Computed values

Task: estimate the GGA-PBEsol result for In$_{2}$Ga$_{2}$P$_{3}$As in No. 6.
Answer: average volume per atom 23.4 Å^3/atom

Task: estimate the r²SCAN result for Sr6Mg2P in P21/c.
Answer: average volume per atom 44.1 Å^3/atom

In experiments on Pt (Fm-3m), the volume is 15.08 Å³/atom (diffraction).
Q: What does EAM (force field) give for Pt in I4/mmm?
A: The average volume per atom is 15.6 Å^3/atom.

Q: What does r²SCAN give for PbSnSeTe in No. 99?
A: The average volume per atom is 31.6 Å^3/atom.

Q: What does GGA-PBEsol give for RbKTlFeO4 in I-4 (remark: not the ground state)?
A: The average volume per atom is 17.9 Å^3/atom.

Q: What does r²SCAN give for Cu$_{3}$Al intermetallic in No. 194?
A: The average volume per atom is 12.1 Å^3/atom.

Q: What does r²SCAN give for Mg$_{2}$PbGeBi$_{4}$ in No. 82?
A: The average volume per atom is 36.8 Å^3/atom.

Q: What does r²SCAN+rVV10 give for SnGeP$_{4}$N$_{8}$ in No. 7?
A: The average volume per atom is 12.4 Å^3/atom.